According to HSE06 hybrid DFT, ordered NaBr0.25Cl0.75 [#221] has a computed min. direct gap of 6.19 eV and a computed band-gap energy (incl. SOC) of 6.10 eV.
According to r2SCAN meta-GGA, cobalt platinum oxide (CoPtO3) [#148] has a computed min. direct gap of 1.23 eV.
At the r2SCAN0 level, zinc-blende AlAs [F-43m] (on the r2SCAN structure) shows a computed min. direct gap of 3.86 eV. In experiments on it, the smallest direct gap is 2.9 eV (300 K).
At the HSE06 hybrid DFT level, morinite (NaCa2Al2(PO4)2(OH)F4·2H2O) shows a computed min. direct gap of 7.60 eV and a computed band-gap energy (incl. SOC) of 7.60 eV.
According to HSE06 hybrid DFT, uranium titanium sulfide (U2TiS5) [#62] has a computed min. direct gap of 0.21 eV.
According to r2SCANh, bismuth titanium tantalum oxide (BiTiTaO6) [#33] has a computed min. direct gap of 3.66 eV, a computed band-gap energy (incl. SOC) of 3.58 eV, a ρ_calc of 8.04 g cm⁻³ and an energy relative to competing phases of 18 meV atom⁻¹.
At the HSE06 hybrid DFT level, KSbCl4 [#15] shows a computed min. direct gap of 3.53 eV, a computed band-gap energy (incl. SOC) of 3.49 eV and a computed direct band gap with SOC of 3.49 eV.
At the HSE06 hybrid DFT level, NiSeO4 [#31] shows a computed min. direct gap of 4.80 eV.
At the r2SCAN meta-GGA level, AgRhS2 [R-3m] shows a computed min. direct gap of 1.19 eV.
According to DD-RSH-CAM with spin-orbit coupling, cesium yttrium cadmium selenide (CsYCdSe3) [#63] (structure from r2SCAN with the rVV10 vdW correction) has a computed min. direct gap of 3.71 eV. Experimentally, it has an optical gap of 2.54 eV (for light along the 11.1 Å axis, at an unstated temperature, by optical absorption, on a single crystal).
According to HISS, Sm4GaSbS9 [Aea2] (on the r2SCAN structure) (remark: 4f levels left out) has a computed min. direct gap of 3.53 eV. Experimentally, Sm4GaSbS9 (Aea2) has a band gap of 2.23 eV (orthorhombic).
According to r2SCAN meta-GGA, lithium silver telluride (LiAg3Te2) [#12] has a computed min. direct gap of 0.58 eV and a computed band-gap energy (incl. SOC) of 0.44 eV.
According to HSE06 hybrid DFT, sulvanite Cu3NbS4 [#215] has a computed min. direct gap of 3.11 eV.